At the r2SCAN level, iron platinum (Pmma) shows a magnetic moment at the Fe site of 3.33 μ_B and a magnetic moment at the Pt site of 0.43 μ_B. In experiments on FePt (P4/mmm), the ordered moment is 2.8 μB (for Fe, by neutron diffraction, on a bulk sample).
According to r2SCAN, Co$_{2}$FeGa (P4/mmm) has an electronic density of states near the Fermi level (within about 0.2 eV) of 0.423 states/eV per atom, an average v$_{F}$ of 3.759 10⁵ m/s, a spin polarisation near the Fermi level of -9.66 % and a maximum local spin moment of 2.998 μ_B.
According to r2SCAN, $\mathrm{F_{O}}$ in Sr$_{2}$FeTaO$_{6}$ (Fm$\bar{3}$m) (1 of 24 replaced) (remark: not the ground state) has an a-axis lattice constant of 7.975 Å and a change in average atomic volume of 0.789 %.
At the r2SCAN level, V2Te3 (P21/m) shows a C46 of 5.7 GPa.
According to r²SCAN+rVV10, gamma-GaSe (R3m) (at 300 K) has a phonon thermal conductivity of 18 W/m·K, an isotopically pure κ$_{ph}$ of 19 W/m·K, a lattice thermal conductivity at a grain size of 100 nm of 8.1 W/m·K, a thermal diffusivity α (lattice only) of 11 mm²/s, an isochoric heat capacity per unit volume of 1.59 MJ/(m³ K) and a heat-capacity-weighted anharmonic phonon linewidth as a percentage of frequency of 0.69. When GaSe (P-6m2) is measured, the thermal conductivity is 16.2 W/(m K) (single crystal, in the basal plane, 300 K, read from curves of Guseinov & Rasulov 1966).
At the r²SCAN+rVV10 level, Tl$_{2}$Zr$_{2}$SnSe$_{6}$ (C2/m) shows an avg. Bader vol. (Tl) of 30.8 Å³, an avg. Bader vol. (Zr) of 13.8 Å³, an avg. Bader vol. (Sn) of 21.9 Å³ and an avg. Bader vol. (Se) of 33.2 Å³.
According to r2SCAN, Hf$_{4}$NiSi (P4/mcc) has an abs(C$_{Q}$) for Ni of 5.18 MHz, a highest Ni NQR frequency of 2.59 MHz, a V$_{zz}$(Si) of 4.56 ×10²¹ V/m² and a silicon electric field gradient (EFG) asymmetry parameter of 0.00.
According to r2SCAN, ordered YMg$_{0.75}$Zn$_{0.25}$ (P4/mmm) has a ρλ product along the least favorable axis of 20.6 ×10⁻¹⁶ Ω m² and a transport spin polarization P$_{t}$ of 16 %.
According to LAK, OsO2 (P42/mnm) has an enthalpy of formation of -1.21 eV atom⁻¹. In experiments on OsO2 (P42/mnm), the formation enthalpy is -70.4 kcal/mol (298 K).
According to r2SCAN, LuGa$_{2}$ (Imma) (remark: metallic, and in good metals electrons carry most of the heat) has a Wiedemann–Franz estimate of κ$_{e}$ at T = 300 K of 29 W/m·K, a ratio of bulk modulus to shear modulus of 1.53, a longitudinal elastic wave velocity (v$_{l}$) of 4.19 km s⁻¹, a transverse sound velocity of 2.47 km s⁻¹, an average speed of sound of 2.74 km s⁻¹, a Debye temperature (Θ$_{D}$) of 306 K and a lower limit of lattice thermal conductivity of 0.72 W/m·K.
At the HSE06 + SOC level, conduction-band electrons in Sb$_{2}$OSe$_{2}$ (C2/m) shows a S at carrier concentration 1e+18 cm⁻³ and T = 900 K of -634 uV/K, a S at carrier concentration 1e+19 cm⁻³ and T = 900 K of -438 uV/K, a S at carrier concentration 1e+20 cm⁻³ and T = 900 K of -239 uV/K and a S at carrier concentration 1e+21 cm⁻³ and T = 900 K of -46 uV/K.
According to r²SCAN + SOC, AgHg2PO4 (Pbam) has a r2SCAN E$_{g}$ w/ SOC of 1.66 eV.
According to r²SCAN+rVV10, MgGaAlTe2Se2 (C2) (at 300 K) has a κ$_{L}$,a of 5.2 W/m·K, a lattice thermal conductivity along the b axis of 6.1 W/m·K and a phonon thermal conductivity parallel to c of 5.2 W/m·K.
At the r2SCAN level, LaNiRu2Ga4 (R-3m) (remark: metallic, and in good metals electrons carry most of the heat) shows a ratio of bulk modulus to shear modulus of 2.24, a longitudinal elastic wave velocity (v$_{l}$) of 4.85 km s⁻¹, a transverse sound velocity of 2.56 km s⁻¹, an average speed of sound of 2.87 km s⁻¹, a Debye temperature (Θ$_{D}$) of 332 K and a lower limit of lattice thermal conductivity of 0.84 W/m·K.
According to r²SCAN+rVV10, glassy Ga$_{2}$O$_{3}$-SnO$_{2}$ (molar ratio 80.2:19.8) (remark: a learned potential made the glass) has a 300 K min. thermal conductivity (Cahill-Pohl) of 1.1 W/m·K, a glass-limit thermal conductivity from Cahill's formula for T ≫ Θ$_{D}$ of 1.2 W/m·K, a compressional wave velocity of 5.61 km s⁻¹ and a transverse acoustic velocity of 2.87 km s⁻¹.
At the HSE06 + SOC level, AlAs0.8125Sb0.1875/GaAs0.8125Sb0.1875 on AlAs0.8125Sb0.1875(001) shows a valence band offset ΔE$_{v}$ (positive if lower in the second layer) of -0.517 eV, a computed bandgap of the first layer of 1.649 eV and a computed bandgap of the second layer of 0.889 eV.
At the r2SCAN level, La2MgTiO6 (P21/c) (at 300 K) shows a median mean free path of heat carriers of 72 nm, a median group speed of heat-conducting phonon modes of 3.4 km s⁻¹ and a κ-weighted median phonon relaxation time of 16 ps.
According to r²SCAN with HSE06 band edges, $\mathrm{Va_{Ba}}$ in Ba$_{2}$ZnN$_{2}$ (I4/mmm) (remark: further charges may be stable) has a ZPL energy for hole capture by the +1 charge state of 1.07 eV, a Franck–Condon relaxation energy on hole trapping by the +1 charge state of 0.37 eV, an average phonon energy for hole capture in charge state +1 of 73 meV, a lower bound on the HR factor for hole capture at charge +1 of 5.1, a classical hole capture barrier from the configuration coordinate diagram (initial charge +1) of 0.32 eV and a luminescence band maximum for radiative capture of a hole by the defect with charge +1 of 0.69 eV.
At the r2SCAN level, spinel ZnSc$_{2}$O$_{4}$ shows a volumetric mass density of 4.38 g/cm3, an energy relative to the most stable decomposition products of 41 meV per atom and a cohesive energy (E$_{coh}$) of 6.17 eV atom⁻¹.
According to r2SCAN, Au$_{2}$SbTe (R$\bar{3}$m) has an average Bader charge of Au of -0.39 e, an average Bader charge of Sb of 0.64 e and an average Bader charge of Te of 0.14 e.
According to r2SCAN, CaPaNi2P2 (P-3m1) has an abs(C$_{Q}$) for Ni of 24.0 MHz, a highest Ni NQR frequency of 12.0 MHz, a V$_{zz}$(P) of -1.20 ×10²¹ V/m² and a phosphorus electric field gradient (EFG) asymmetry parameter of 0.00.
At the Meep, on r²SCAN+rVV10 level, SrAg$_{2}$Sn$_{2}$ (I4/mmm) shows an extinction ratio of the wire-grid polariser at a wavelength of 248 nm of 19.8 dB and a transmission of the wire grid at 248 nm of 44 %.
At the r2SCAN level, Li2RhSi2 (R-3m) shows a 4d-projected local density of states at the Fermi level per eV per rhodium atom of 0.24 and a 3p-projected local density of states at the Fermi level per eV per silicon atom of 0.34.
According to PBEsol+DMFT, FeZnZr$_{2}$O$_{6}$ (R3) has a maximum long-time d-shell magnetic moment in the paramagnetic phase of 3.855 μ_B and a maximum instantaneous local moment of a d shell of 3.878 μ_B.
According to r²SCAN with HSE06 band edges, a film of crystalline PtRe on a-HfO$_{2}$, with 7 O/nm² at the interface (remark: a learned potential made the glass; doubtful) has a p-SBH of 2.002 eV.
At the Boltzmann equation in r²SCAN+rVV10, with Al's mass set to 69.7 level, zinc aluminum telluride (I$\bar{4}$) (temperature: 300, mass of: Al, mass: 69.7) shows a coherence fraction κ$_{C}$/(κ$_{P}$ + κ$_{C}$) at 300 K from r2SCAN BTE calculations with one element's mass modified of 0.66 %, a four-phonon contribution to the total scattering rate of heat-carrying phonons at 300 K with one element's mass modified (BTE, r2SCAN) of 8.3 %, a mean free path above which phonons carry half of the heat at 300 K (Boltzmann transport equation, r²SCAN, altered mass for one element) of 100.4 nm, a κ$_{L}$ along a at 300 K (BTE, r2SCAN, one element's mass modified) of 5.74 W/m·K, a b-direction κ$_{ph}$ at 300 K from the Peierls–Boltzmann equation at the r²SCAN level, with one element assigned a different atomic mass of 5.74 W/m·K and a κ$_{L}$ along c at 300 K (r2SCAN BTE, mass of one atomic species changed) of 6.62 W/m·K.
According to PBEsol, BaSrGa (F$\bar{4}$3m) has an elastic stiffness constant C$_{44}$ of 7.92 GPa, a polarization-averaged intraband plasma energy of 2.511 eV, a direction-averaged resistivity scaling figure of merit (ρ$_{0λ}$) of 24.68 10⁻¹⁶ Ω m², a Poisson's ratio (Voigt–Reuss–Hill average) of 0.272, a longitudinal sound speed in the polycrystalline material of 2.959 km s⁻¹ and a S-wave velocity of the polycrystalline material of 1.655 km s⁻¹.
According to HSE06, CaMg$_{3}$O$_{4}$ (Pmmm) has a computed E$_{g}$ (direct) of 5.75 eV and a computed band gap with SOC of 5.74 eV.
According to r2SCAN, CaAg$_{2}$GaAl (Imm2) has an aluminum 3p occupation number per atom of 2.5 and a centre of gravity of the occupied Al 3p states with respect to the Fermi energy of -2.83 eV.
According to r2SCAN, Cu$_{2}$Si (Cmmm) has a V$_{zz}$(Si) of 0.18 ×10²¹ V/m² and a silicon electric field gradient (EFG) asymmetry parameter of 0.94.
According to r2SCAN, trigonal AuPd2Te3 (No. 164) has a density of states at the Fermi level of 0.37 per eV per atom.
According to HSE06, K$_{3}$PaGe$_{2}$Se$_{6}$ (C2/m) has a computed bandgap energy of 2.12 eV.